crystal & space group & lab value & functional & formation enthalpy [eV per atom] \\
\hline
Rb2PaNbS6 & No. 225 & - & HSEsol & -1.39 \\
Ni4GaAl3 & No. 146 & - & DFT (r2SCAN) & -0.58 \\
Mn3Hf2N5 & No. 166 & - & DFT (r2SCAN) & -1.12 \\
LiHgGaF6 & No. 163 & - & r²SCAN+rVV10 & -2.58 \\
AcRuO4Cl & No. 12 & - & DFT (r2SCAN) & -1.98 \\
La3PdSi3 & Imm2 & - & DFT (r2SCAN) & -0.87 \\
strontianite (strontium carbonate) & - & formation enthalpy -1233 kJ/mol, or -2.555 eV/atom (powder, 298.15 K, acid solution calorimetry) & r²SCANh & -2.48 \\
TaVO5 & No. 13 & - & r²SCAN+U+rVV10 & -2.70 \\